Computed values

With r2SCAN with spin–orbit coupling, we obtain for trigonal Mn2PdTe6 in P-31m, No. 162 a MAE density of 1.21 MJ/m³, a MAE of 0.87 meV per magnetic atom, an anisotropy field B_a of 9.3 T, a magnetic hardness parameter κ of 3.76, an upper bound on (BH)_max of 21 kJ/m³ and a spin magnetization of 0.33 T.
Calculations on trigonal RbLiCdS2 in P3m1, No. 156 with DFT (PBEsol) yield an ε_s of 9.
Calculations on the monoclinic MgSn5Te6 (0 1 0) surface in C2/m, No. 12 (19.8 Å film) with rVV10 yield an E_vac − E_VBM of 4.6 eV.
With r2SCAN+rVV10, we obtain for orthorhombic SiS2 in Ibam a convex hull distance ΔE_hull of 7 meV/atom, a cohesive energy (E_coh) of 4.40 eV per atom and a crystal density of 2.10 g/cm^3. As measured, it has a cohesive energy of 4.21 eV per atom (heats of formation) and a density of 2020 kg/m³ (298 K).
Calculations on the cubic Au2ZrAl (1 1 0) surface in Fm-3m, No. 225 with r2SCAN meta-GGA yield an E_vac − E_F of 4.6 eV.
Calculations on hexagonal LaCuGe in P-6m2, No. 187 with r2SCAN meta-GGA yield a bulk modulus of 83 GPa.
With r2SCAN meta-GGA, we obtain for WMnPd14 in P4/mmm a free-carrier plasma frequency of 3.86 eV, a Fermi velocity v_F (rms) of 3.13 ×10⁵ m/s, a resistivity–mean free path product (ρλ) of 12.5 ×10⁻¹⁶ Ω m², a min. plasma freq. of 3.35 eV, a maximum Drude plasma frequency of 4.09 eV and a ρλ product along the best axis of 11.7 ×10⁻¹⁶ Ω m².
Calculations on Rb2NaUS4 in P2/m with r2SCAN+rVV10 shifted to the HSE06 gap yield a RI (long-wavelength limit) of 2.13, an electronic contribution to the dielectric constant of 4.55, a n(589 nm) of 2.26, a long-wavelength birefringence of 0.235, a birefringence at 589 nm of 0.304 and a direct absorption edge (α = 1 μm⁻¹) of 2.71 eV.
With diffusion Monte Carlo on cohesion (with LDA's fixed nodes), we obtain for orthorhombic SiSe in Pnma, No. 62 a DMC cohesive energy of 3.54 eV per atom.
Calculations on hexagonal Hf3Pd2In3 in P-62m, No. 189 with r2SCAN meta-GGA yield a shear modulus of elasticity of 49.9 GPa, a Young's modulus E of 132 GPa, a Poisson's ratio of 0.32, a crystal density of 11.3 g/cm^3, a hydrostatic bulk modulus of 124 GPa and an elastic anisotropy index Aᵁ of 0.74.
With mBEEF, we obtain for monoclinic IrPt4Pd3 in C2/m, No. 12 a DOS within ~0.4 eV of E_F of 1.411 states/eV per atom.
Calculations on monoclinic YPt8P2 in C2/m, No. 12 with r2SCAN meta-GGA yield a magnetization M of 0.0 μB/atom.
With HSE06 hybrid DFT, we obtain for CuPt-type In0.5Al0.5P (-1% biaxial strain in the (0001) plane) a calculated E_g of 2.0 eV. Experiment gives In0.5Al0.5P (alloy, F-43m) a smallest direct gap of 2.69 eV (film, 5 K).
With HSE06 with spin–orbit coupling, we obtain for electrons as charge carriers in orthorhombic K2CuTaSe4 in Fddd, No. 70 a (S²σ/τ)_max at T = 300 K of 11 ×10¹⁰ W/(m K² s), a (S²σ/τ)_max at T = 600 K of 16 ×10¹⁰ W/(m K² s) and a (S²σ/τ)_max at T = 900 K of 18 ×10¹⁰ W/(m K² s).
With r2SCAN meta-GGA, we obtain for tetragonal La2Pt4Al3Si in P-4m2, No. 115 (remark: elastically unstable) an elastic tensor component C11 of 188 GPa, an elastic tensor component C12 of 70.6 GPa, an elastic tensor component C13 of 121 GPa, an elastic tensor component C33 of 174 GPa, an elastic tensor component C44 of 55.3 GPa and an elastic tensor component C66 of -6.7 GPa.
Calculations on rhombohedral ordered Sb1.5P0.5As2Al in R3m, No. 160 with PET-MAD-S 1.6 (machine-learned potential) yield an E_form of -0.1 eV per atom.
With r2SCAN with HSE06 band edges, we obtain for a native Ba interstitial (Ba_i) in orthorhombic BaAgP3O9 in P2_12_12_1, No. 19 (in the growth that favours it most) (remark: further charges may be stable) a defect formation energy at the valence band maximum (q = +1) of 2.82 eV and a defect formation energy at the valence band maximum (q = 0) of 6.35 eV.
Calculations on tetragonal Ni3Ge in I4/mmm, No. 139 with r2SCAN meta-GGA yield an absorption cross section per unit volume of a small sphere in water from 400 to 700 nm of 23 μm²/μm³ and an absorption cross section per unit volume of a small sphere in water from 700 to 1350 nm of 4.4 μm²/μm³.
With r2SCAN+rVV10, we obtain for cubic ordered Mg0.25Zn0.75S in P-43m, No. 215 an a-axis lattice thermal conductivity at 300 K (r2SCAN, phonon BTE) of 20.81 W m-1 K-1, a BTE-calculated b-direction phonon thermal conductivity κ_ph at 300 K in r2SCAN of 20.81 W m-1 K-1, a phonon thermal conductivity along the c axis at 300 K from r2SCAN Boltzmann transport calculations of 20.81 W m-1 K-1, a phonon mean-free-path at a normalised accumulated thermal conductivity of 0.5 at 300 K (Peierls–Boltzmann equation, r²SCAN) of 280.8 nm, a directionally averaged lattice thermal conductivity κ_l at 300 K for a monoisotopic composition (Peierls–Boltzmann equation, r2SCAN) of 21.79 W m-1 K-1 and a proportion of heat-carrying phonon scattering due to four-phonon interactions in an r2SCAN BTE calculation at 300 K of 14.1 %.
With r2SCAN meta-GGA, we obtain for tetragonal Pd2PtAl in I4/mcm, No. 140 (remark: metallic, and in good metals electrons carry most of the heat) a Pugh ratio (K/G) of 3.37, a longitudinal sound velocity of 4.72 km s⁻¹, a v_t of 2.17 km s⁻¹, an average elastic wave velocity v_m of 2.45 km s⁻¹, a T_D of 299 K and a κ_L,min of 0.85 W m-1 K-1.
Calculations on ZrTi3O8 in I-42d with HSE06+D3 yield an average volume per atom of 12 Å³/atom.
Calculations on K2Sr2USe6 in C2/m with r2SCAN+rVV10 yield a convex hull distance ΔE_hull of 83 meV/atom, a cohesive energy (E_coh) of 4.22 eV per atom, a crystal density of 4.40 g/cm^3 and an E_form (SOC) of -1.700 eV per atom.
Calculations on monoclinic NbPt in P2/m, No. 10 with MACE-MPA-0 (machine-learned potential) yield an E_form of -0.6 eV per atom.
With TASK, we obtain for a 2D sheet of rhombohedral FePbO3 in R-3, No. 148 (2 layers) a magnetization M of 0.8 μB/atom.
With r2SCAN meta-GGA, we obtain for tetragonal Mo3B in P-4m2, No. 115 a magnetization M of 0.0 μB/atom.
Calculations on Nd on Hg's site in Mg4HgS5 in R3m (in the growth that favours it most) with r2SCAN with HSE06 band edges (remark: further charges may be stable) yield a defect formation energy at the valence band maximum (q = +1) of 0.08 eV and a defect formation energy at the valence band maximum (q = -1) of 4.33 eV.
Calculations on orthorhombic GdPS in Pnma, No. 62 (at 600 K) with r2SCAN meta-GGA yield a 3rd-order/2nd-order force ratio in percent for thermal displacements with classical statistics of 23, a four-phonon scattering as a percentage of all scattering of heat-carrying phonons of 8 and a percentage contribution of tunneling to thermal conductivity of 7.
With HSE06 hybrid DFT, we obtain for trigonal K3Na2HgF9 in P-3m1, No. 164 a calculated direct band gap of 0.81 eV.
Calculations on HgCdSn2P4 in I-4 with r2SCAN+rVV10 yield an E_form of -0.1 eV per atom.
Calculations on a Mo2N(001)/Cs2HgO2(001) junction with r2SCAN+rVV10 (remark: this method failed a lab check: work of separation) yield a work of separation of 1.80 J/m2.
Calculations on orthorhombic KHg2InSe4 in I222, No. 23 with r2SCAN+rVV10 yield a mean K Bader volume of 22.5 Å^3, a mean Hg Bader volume of 26.9 Å^3, a mean In Bader volume of 20.0 Å^3 and a mean Se Bader volume of 35.4 Å^3.
With r2SCAN meta-GGA, we obtain for rhombohedral AgTaO3 in R-3, No. 148 a mean Ag Bader volume of 18.2 Å^3, a mean Ta Bader volume of 9.3 Å^3 and a mean O Bader volume of 13.5 Å^3.